First-principles data

Measurements on Cu (Fm-3m) at ambient pressure find an electron–phonon coupling constant of 0.13 (tunnelling). At the r²SCAN level, Cu (copper) (space group Fm-3m) (at 3 GPa) shows an electron-phonon interaction constant lambda of 0.120 and a mean free path of electrons at 300 K of 41.47 nm.

At the PW91 level, AlP2 (space group P6/mmm) shows a formation enthalpy of 0.35 eV atom⁻¹.

At the PET-OMat-S (machine-learned potential) level, GaBP2 (space group P3m1) (remark: doubtful) shows a lattice thermal conductivity at 300 K, averaged over x, y and z of 43.82 W m⁻¹ K⁻¹, a phonon thermal conductivity perpendicular to the c-axis at 300 K of 45.67 W m⁻¹ K⁻¹, a c-axis phonon thermal conductivity κ_ph at T = 300 K of 40.13 W m⁻¹ K⁻¹ and an isotropic average of the lattice thermal conductivity tensor at 300 K in the absence of isotopic disorder of 46.26 W m⁻¹ K⁻¹.

At the LAK level, Be2SrN2 (space group I4/mcm) (remark: doubtful) shows a directionally averaged hole effective mass (harmonic mean) of 2.866 mₑ.

Experiment gives In (I4/mmm) a = 3.253 Å (tetragonal). At the GGA-PBEsol level, body-centered tetragonal indium metal (remark: doubtful: the cell's symmetry or starting geometry may have kept it from a lower structure) shows a cell parameter a of 3.376 Å, a lattice constant c of 4.491 Å, an average nearest-neighbor distance of 3.277 Å, a min. In–1NN distance of 3.277 Å and a longest In–neighbour distance in the first coordination sphere of 3.376 Å.

In experiments on S (R-3), the volume is 23.56 Å³/atom (183 K, diffraction). According to r²SCAN+rVV10, S (elemental sulfur) (space group R-3) has a volume of 23.1 Å³ per atom.

Measurements on Si (Fd-3m) find a volume of 20.02 Å³/atom (diffraction). At the GGA-PBEsol level, hexagonal diamond elemental silicon shows a volume of 20.0 Å³ per atom.

According to GGA-PBE, AlOBr (aluminum oxide bromide) (space group Pca2_1) has a volume of 22.8 Å³ per atom.

At the r²SCAN with independent particles and HSE06's gap level, Li4Sr3Ti2N6 (space group C2/m) shows an ion-clamped dielectric constant within the independent-particle approximation (IPA) of 5.22, an Abbe number (ν_d) of 10.8, a spread in the absorption edge across light polarizations of 0.43 eV, a photovoltaic efficiency limit for an absorber thickness of 500 nm of 5.9 % and an absorption coefficient at 589 nm of 0.00 per μm.

At the phonons alone in r²SCAN, at 300 K level, HfSc2O (space group P6_3/mmc) shows an electron mean free path at 300 K of 2.3 nm.

When MgF2 (P42/mnm) is measured, the optical gap is 11.8 eV (single crystal). At the GW (G0W0@LDA) level, rutile magnesium difluoride shows a calculated bandgap energy of 11.69 eV.

According to r²SCAN, Co4La (space group I4/mmm) has a volume of 16.0 Å³ per atom.

According to r²SCAN, Ga2ZnCuCo (space group P3m1) has a formation enthalpy of -0.12 eV atom⁻¹.

According to PET-OMAD, anharmonic (SCPH) (on a structure that the potential relaxed and DFT didn't), Ag2CaMgCl6 (space group R-3) (temperature: 300) has a static ω_min in the supercell (SCPH, ML potential, T = 300 K) of 21 cm-1, a lowest static phonon frequency among unit-cell-doubling modes at 300 K from SCPH using a machine-learning interatomic potential of 23 cm-1, a degree of anharmonicity σ at 300 K from SCPH with a machine-learning potential of 0.41, a MLIP-based SCPH lattice vibrational free energy at 300 K of -42.2 meV atom⁻¹ and a temperature above which the structure is dynamically stable by SCPH with a machine-learning interatomic potential of 0.0 K.

According to r²SCAN+rVV10, BaHSBr (space group P6_3mc) has a lowest optical phonon frequency at Γ of 41 cm-1, a maximum phonon frequency ω_max at Γ (with NAC) of 2698 cm-1 and an average frequency ω_avg of the polar lattice vibrations of 101 cm-1.

At the GGA-PBE level, LuZr3 (space group Pm-3m) shows a formation enthalpy of 0.08 eV atom⁻¹.

Experimentally, TeO2 (P41212) has a density of 5.9 g/cm³ and a cohesive energy of 3.57 eV per atom (heats of formation). At the r²SCAN level, TeO2 (tellurium(IV) oxide) (space group Pnma) shows a volumetric mass density of 6.33 g/cm³, an E_compound − E_competing phases of 126 meV atom⁻¹ and a cohesive energy of 3.58 eV atom⁻¹.

In experiments on ReO3 (Pm-3m), the volume is 13.02 Å³/atom (diffraction). According to rev-vdW-DF2, cubic rhenium(VI) oxide (space group Pm-3m) has a volume of 13.6 Å³ per atom.

At the r²SCAN level, Sc2O2S (space group P63/mmc) shows a volumetric mass density of 3.78 g/cm³, an E_compound − E_competing phases of -34 meV atom⁻¹ and a cohesive energy of 6.68 eV atom⁻¹.

At the r²SCAN+rVV10 level, BiBaRa (space group I4/mmm) shows a formation enthalpy of -0.95 eV atom⁻¹.

According to GGA-PBEsol, Al2RhTa (space group P4/mmm) (on the lattice of TaRhCo2) has a lowest zone-center optical phonon frequency (negative if imaginary) of 191.5 cm-1, a ρ_ab (phonon-limited, 300 K) of 7.374 uOhm cm, a phonon contribution to the c-axis resistivity at 300 K of 15.51 uOhm cm, an electron-phonon interaction constant lambda of 0.288 and a mean free path of electrons at 300 K of 12.04 nm.

According to HSE, ThBa2O4 (space group Cmce) has a calculated lowest direct bandgap of 4.79 eV.

When unstrained LuH2 (Fm-3m) is measured, the highest zone-centre phonon is 1200 cm⁻¹ (powder, Raman spectroscopy). At the vdW-DF-cx level, cubic lutetium dihydride (+2.25% biaxial strain in the (001) plane) (remark: without LO-TO splitting) shows a highest phonon wavenumber at q = 0 (without LO–TO splitting) of 1201 cm-1.

At the r²SCAN level, RbSiF5 (space group R32) shows an electronic contribution to the dielectric constant of 1.83, a lowest optical phonon frequency at Γ of 68 cm-1 and a maximum phonon frequency ω_max at Γ (with NAC) of 934 cm-1.

At the r²SCAN level, YRh2B2 (space group I4/mmm) shows a volumetric mass density of 7.65 g/cm³, a cohesive energy of 6.22 eV atom⁻¹ and a total density of states (TDOS) at E_F of 0.25 per eV per atom.

According to r²SCAN, PtY (space group Pm-3m) has a bandwidth of hyperbolic dispersion of 0.00 eV, a C*_ab of 17, a L* value of 75, a redness (a*) of -2, a CIELAB b* of 17 and a lowest plasma energy E_p over electric-field directions of 7.08 eV.

According to r²SCAN, Pd4Y3Ca (space group Im-3m) has a magnetization M of 0.00 μB per atom.

In experiments on SnS (Fm-3m), the volume is 24.39 Å³/atom (diffraction). According to PET-OMat-S (machine-learned potential), rock-salt SnS (space group Fm-3m) has a volume of 25.0 Å³ per atom.

According to PET-OMAD-S (machine-learned potential), defect chalcopyrite zinc aluminum selenide (remark: without LO-TO splitting) has a highest phonon wavenumber at q = 0 (without LO–TO splitting) of 374 cm-1.

At the LDA+U level, SnTiMg2O6 (space group R3) shows a directionally averaged hole effective mass (harmonic mean) of 1.775 mₑ and a ΔH_mix relative to MgTiO3 (R-3) and MgSnO3 (R-3) of 23.98 meV atom⁻¹.

According to r²SCAN+rVV10, Cd3MnBa2As4 (space group P2_1/m) has a m_e* of 0.96 mₑ.

At the r²SCAN level, SnRb2O2 (space group P2_1/m) shows a formation enthalpy of -1.49 eV atom⁻¹.